Computed values

With r2SCAN+rVV10, we obtain for Ba1 O6 Pd2 Ra3 in C2 a formation energy of -2.14 eV/atom.
Calculations on Cu1 Si3 Sr1 Y1 in Fmmm with r2SCAN yield a resistivity times mean free path along worst axis of 40.5 ×10⁻¹⁶ Ω m².
Calculations on Fe2B in I4/mcm (+1.2% biaxial strain in the (001) plane) with PBEsol yield a volume of 8.8 Å³/atom. In experiments on unstrained Fe2B (I4/mcm), the volume is 9.24 Å³/atom (diffraction).
Calculations on CrVO3 in P1 with r2SCAN+U yield an electron mass (at 3° from b) of 13 m_e, an electron mass (at 4° from [10−1]) of 26 m_e and an electron mass (at 20° from [101]) of 45 m_e.
Calculations on the Sr_{Au} defect in Au1 Ba1 F1 S1 in Cmme (optimal growth conditions for forming the defect) with r2SCAN with HSE06 band edges (remark: further charges may be stable) yield a formation energy with Fermi level in mid gap of 2.45 eV.
Calculations on monoclinic TlGaSe2 in C2/c with HSE06 yield a calculated least direct gap of 1.91 eV, a calculated band gap with spin-orbit coupling of 1.58 eV and a calculated least direct gap with spin-orbit coupling of 1.67 eV. In experiments on it, the band gap is 1.93 eV.
With HSE06 + spin-orbit coupling, we obtain for electrons in the conduction band of S2 Sc1 Tl1 in P63/mmc a Seebeck coefficient at 900 K (doping 1e+18 per cm³) of -749 μV/K, a Seebeck coefficient at 900 K (doping 1e+19 per cm³) of -563 μV/K, a Seebeck coefficient at 900 K (doping 1e+20 per cm³) of -365 μV/K and a Seebeck coefficient at 900 K (doping 1e+21 per cm³) of -172 μV/K.
With r2SCAN, we obtain for Mg4IrAg in C2/m an elastic constant (C11) of 86.4 GPa, an elastic constant (C12) of 50.3 GPa, an elastic constant (C13) of 34.1 GPa, an elastic constant (C22) of 138 GPa, an elastic constant (C23) of 61.9 GPa and an elastic constant (C33) of 106 GPa.
With rev-vdW-DF2, we obtain for Bi3 In1 S6 in P21/m a density of 6.32 g/cm³ and an energy above competing phases of 38 meV/atom.
Calculations on La1 N3 Y2 in C2/m with r2SCAN yield a gap slope with pressure of -10.0 meV/GPa, a calculated gap slope with log volume of 1.53 eV, a calculated least direct gap slope with log volume of 2.69 eV and a hydrostatic bulk modulus of 153 GPa.
With r2SCAN, we obtain for In1 Mg6 Sn1 in P4/mmm an absorption of a small sphere in water (400 to 700 nm) of 8.0 μm²/μm³ and an absorption of a small sphere in water (700 to 1350 nm) of 3.0 μm²/μm³.
Calculations on P63mc InN(0001)A on P21/m V2O5(001) with r2SCAN+rVV10 with HSE06 band edges yield a valence offset (film less substrate) of 1.04 eV and a conduction offset (film less substrate) of -1.11 eV.
With r2SCAN, we obtain for Al2 Pd1 Y6 in P42/mnm a calculated band gap of 0.00 eV.
Calculations on holes in AgIn5Se8 in P-42m with HSE06 + spin-orbit coupling yield a Seebeck coefficient at 600 K (doping 1e+18 per cm³) of 740 μV/K, a Seebeck coefficient at 600 K (doping 1e+19 per cm³) of 541 μV/K, a Seebeck coefficient at 600 K (doping 1e+20 per cm³) of 342 μV/K and a Seebeck coefficient at 600 K (doping 1e+21 per cm³) of 138 μV/K.
With r2SCAN, we obtain for a (110)-oriented inverse Heusler Mn2RhGa surface (terminated by Mn2RhGa over Mn2RhGa) a moment within spheres of topmost atoms (Mn) of 4.03 μB.
Calculations on NbPd6Bi in P4/mmm with r2SCAN yield a states at Fermi level with spin-orbit coupling of 0.55 per eV per atom.